Calculated properties

AgIn2AsTe2 (I-4m2) by r2SCAN, harmonic => ratio of the lowest phonon gap's upper edge to its lower (1 if there is no gap) by r2SCAN 1.08, zero-point energy by r2SCAN 21.2 meV per atom, vibrational entropy at 298 K by r2SCAN 273.0 J/(mol K)
Zr6Co2N (No. 12) by r2SCAN, harmonic => ratio of the lowest phonon gap's upper edge to its lower (1 if there is no gap) by r2SCAN 1.75, zero-point energy by r2SCAN 35.2 meV per atom, vibrational entropy at 298 K by r2SCAN 282.6 J/(mol K), harmonic heat capacity per volume at 298 K by r2SCAN 2.122 MJ/(m³·K)
LaMg3Ir (No. 62) by r2SCAN+rVV10, harmonic => ratio of the lowest phonon gap's upper edge to its lower (1 if there is no gap) by r2SCAN 1, zero-point energy by r2SCAN 30.7 meV per atom, vibrational entropy at 298 K by r2SCAN 175.5 J/(mol K)
CaZrAs2 (No. 166) by r2SCAN, harmonic => ratio of the lowest phonon gap's upper edge to its lower (1 if there is no gap) by r2SCAN 1, zero-point energy by r2SCAN 30.0 meV per atom, vibrational entropy at 298 K by r2SCAN 132.0 J/(mol K)
CaCu2Al3 (No. 191) by r2SCAN, harmonic => ratio of the lowest phonon gap's upper edge to its lower (1 if there is no gap) by r2SCAN 1, zero-point energy by r2SCAN 38.0 meV per atom, vibrational entropy at 298 K by r2SCAN 174.6 J/(mol K)
Ru2O5 (No. 15) by r2SCAN, harmonic => ratio of the lowest phonon gap's upper edge to its lower (1 if there is no gap) by r2SCAN 1.03, zero-point energy by r2SCAN 74.6 meV per atom, vibrational entropy at 298 K by r2SCAN 108.5 J/(mol K)
gurimite (Ba3V2O8) by r2SCAN, harmonic => ratio of the lowest phonon gap's upper edge to its lower (1 if there is no gap) by r2SCAN 1.36, zero-point energy by r2SCAN 61.5 meV per atom, vibrational entropy at 298 K by r2SCAN 337 J/(mol K)
YRu2Si2 (No. 139) by r2SCAN, harmonic => ratio of the lowest phonon gap's upper edge to its lower (1 if there is no gap) by r2SCAN 1.4, zero-point energy by r2SCAN 44.9 meV per atom, vibrational entropy at 298 K by r2SCAN 129.5 J/(mol K)
TaNbO4 (No. 80) by r2SCAN, harmonic => ratio of the lowest phonon gap's upper edge to its lower (1 if there is no gap) by r2SCAN 1.15, zero-point energy by r2SCAN 67.4 meV per atom, vibrational entropy at 298 K by r2SCAN 112.2 J/(mol K)
perovskite BaZrS3, element: Ba by r2SCAN, harmonic => ratio of the lowest phonon gap's upper edge to its lower (1 if there is no gap) by r2SCAN 1.03, zero-point energy by r2SCAN 34.2 meV per atom, vibrational entropy at 298 K by r2SCAN 162.0 J/(mol K), mean frequency of Ba's vibrations by r2SCAN 87 cm⁻¹, mean force constant of Ba by r2SCAN 70 N/m, root-mean-square displacement of Ba along one axis at 0 K by r2SCAN 0.0401 Å; vs measured: standard entropy 173.4 J/(mol K) (powder, 298.15 K, low-temperature calorimetry)
Zr5Al3N (No. 193) by r2SCAN, harmonic => ratio of the lowest phonon gap's upper edge to its lower (1 if there is no gap) by r2SCAN 1.1, zero-point energy by r2SCAN 41.3 meV per atom, vibrational entropy at 298 K by r2SCAN 252.9 J/(mol K)
CsK8Br (No. 156) by r2SCAN, harmonic (remark: relaxed again to a volume 8% larger than its try's) => ratio of the lowest phonon gap's upper edge to its lower (1 if there is no gap) by r2SCAN 1, zero-point energy by r2SCAN 10.0 meV per atom, vibrational entropy at 298 K by r2SCAN 607 J/(mol K)
Li2Ta4O11 (No. 167) by r2SCAN+rVV10, harmonic => ratio of the lowest phonon gap's upper edge to its lower (1 if there is no gap) by r2SCAN 1.03, zero-point energy by r2SCAN 69.5 meV per atom, vibrational entropy at 298 K by r2SCAN 326 J/(mol K)
Ti2Pd3 (No. 63) by r2SCAN, harmonic => ratio of the lowest phonon gap's upper edge to its lower (1 if there is no gap) by r2SCAN 1, zero-point energy by r2SCAN 28.7 meV per atom, vibrational entropy at 298 K by r2SCAN 177.0 J/(mol K)
ThNiSn (F-43m), element: Ni by r2SCAN, harmonic => ratio of the lowest phonon gap's upper edge to its lower (1 if there is no gap) by r2SCAN 1, zero-point energy by r2SCAN 22.6 meV per atom, vibrational entropy at 298 K by r2SCAN 119.7 J/(mol K), mean frequency of Ni's vibrations by r2SCAN 133 cm⁻¹, mean force constant of Ni by r2SCAN 63 N/m, root-mean-square displacement of Ni along one axis at 0 K by r2SCAN 0.0478 Å
Zr5Pt3 (No. 193) by r2SCAN, harmonic => ratio of the lowest phonon gap's upper edge to its lower (1 if there is no gap) by r2SCAN 1, zero-point energy by r2SCAN 22.0 meV per atom, vibrational entropy at 298 K by r2SCAN 334.4 J/(mol K)
chalcopyrite AgAlSe2 (I-42d) by r2SCAN, harmonic => ratio of the lowest phonon gap's upper edge to its lower (1 if there is no gap) by r2SCAN 1.53, zero-point energy by r2SCAN 31.7 meV per atom, vibrational entropy at 298 K by r2SCAN 151.6 J/(mol K)
langasite-type Sr3Ga3TaSi2O14 by r2SCAN, harmonic => ratio of the lowest phonon gap's upper edge to its lower (1 if there is no gap) by r2SCAN 1.02, zero-point energy by r2SCAN 73.6 meV per atom, vibrational entropy at 298 K by r2SCAN 458 J/(mol K)
ScCoNi4 (No. 216) by r2SCAN, harmonic => ratio of the lowest phonon gap's upper edge to its lower (1 if there is no gap) by r2SCAN 1.08, zero-point energy by r2SCAN 35.1 meV per atom, vibrational entropy at 298 K by r2SCAN 182.4 J/(mol K)
YAgGa (No. 12) by r2SCAN, harmonic => ratio of the lowest phonon gap's upper edge to its lower (1 if there is no gap) by r2SCAN 1.08, zero-point energy by r2SCAN 22.8 meV per atom, vibrational entropy at 298 K by r2SCAN 120.9 J/(mol K)
Ir3Sn7 (No. 229) by r2SCAN, harmonic => ratio of the lowest phonon gap's upper edge to its lower (1 if there is no gap) by r2SCAN 1, zero-point energy by r2SCAN 24.1 meV per atom, vibrational entropy at 298 K by r2SCAN 387 J/(mol K)
YBiO4 (P2/c) by r2SCAN, harmonic => ratio of the lowest phonon gap's upper edge to its lower (1 if there is no gap) by r2SCAN 1, zero-point energy by r2SCAN 60.6 meV per atom, vibrational entropy at 298 K by r2SCAN 128.4 J/(mol K)
AlB2-type CaB2 by r2SCAN, harmonic => ratio of the lowest phonon gap's upper edge to its lower (1 if there is no gap) by r2SCAN 1, zero-point energy by r2SCAN 74.6 meV per atom, vibrational entropy at 298 K by r2SCAN 44.7 J/(mol K)
scheelite-type CaWO4 by r2SCAN, harmonic => ratio of the lowest phonon gap's upper edge to its lower (1 if there is no gap) by r2SCAN 1.18, zero-point energy by r2SCAN 69.8 meV per atom, vibrational entropy at 298 K by r2SCAN 126.0 J/(mol K); vs measured: standard entropy 30.2 cal/(mol K) (scheelite, 298 K)
LiB2C5N (Pnma) by r2SCAN+rVV10, harmonic => ratio of the lowest phonon gap's upper edge to its lower (1 if there is no gap) by r2SCAN 1, zero-point energy by r2SCAN 149.3 meV per atom, vibrational entropy at 298 K by r2SCAN 66.6 J/(mol K)
Ac4Bi2MgO4 (No. 139) by r2SCAN, harmonic => ratio of the lowest phonon gap's upper edge to its lower (1 if there is no gap) by r2SCAN 1, zero-point energy by r2SCAN 35.1 meV per atom, vibrational entropy at 298 K by r2SCAN 388 J/(mol K)
V3SiC2 (No. 194) by r2SCAN, harmonic => ratio of the lowest phonon gap's upper edge to its lower (1 if there is no gap) by r2SCAN 1.38, zero-point energy by r2SCAN 71.2 meV per atom, vibrational entropy at 298 K by r2SCAN 100.2 J/(mol K)
Rb3Tl3Bi2 (No. 63) by r2SCAN, harmonic => ratio of the lowest phonon gap's upper edge to its lower (1 if there is no gap) by r2SCAN 1.26, zero-point energy by r2SCAN 10.3 meV per atom, vibrational entropy at 298 K by r2SCAN 492.8 J/(mol K)
wurtzite LiF (P63mc) by r2SCAN, harmonic => ratio of the lowest phonon gap's upper edge to its lower (1 if there is no gap) by r2SCAN 1.16, zero-point energy by r2SCAN 66.8 meV per atom, vibrational entropy at 298 K by r2SCAN 35.4 J/(mol K); vs measured: LiF (cubic, Fm-3m): standard entropy 35.9 J/(mol K) (298 K)
Ca3Fe2O7 (No. 4) by r2SCAN, harmonic => ratio of the lowest phonon gap's upper edge to its lower (1 if there is no gap) by r2SCAN 1, zero-point energy by r2SCAN 58.4 meV per atom, vibrational entropy at 298 K by r2SCAN 241 J/(mol K), harmonic heat capacity per volume at 298 K by r2SCAN 2.98 MJ/(m³·K)
Na2W2O7 (No. 46) by r2SCAN, harmonic => ratio of the lowest phonon gap's upper edge to its lower (1 if there is no gap) by r2SCAN 1.29, zero-point energy by r2SCAN 65.8 meV per atom, vibrational entropy at 298 K by r2SCAN 246 J/(mol K); vs measured: Na2W2O7 (Cmce): standard entropy 60.8 cal/(mol K) (298 K)
TlSe-type TlInS2 (No. 140) by r2SCAN+rVV10, harmonic => ratio of the lowest phonon gap's upper edge to its lower (1 if there is no gap) by r2SCAN 1.37, zero-point energy by r2SCAN 27.7 meV per atom, vibrational entropy at 298 K by r2SCAN 168.0 J/(mol K)